First-principles data

compound & space group & system & lab value & method & volume per atom [A^3/atom] \\
\hline
intermetallic RhInSn & F-43m, No. 216 & - & - & DFT (r2SCAN) & 21 \\
AlBaHSi & P3m1, No. 156 & - & - & DFT-PBEsol & 20 \\
intermetallic ZrAuCd & P-62m, No. 189 & no spin & - & DFT (r2SCAN) & 20 \\
potassium tetrafluoroaluminate (KAlF$_4$) & Cmcm, No. 63 & - & KAlF4 (P4/mbm): volume = 13.06 Å³/atom (diffraction) & r2SCAN+rVV10 & 13 \\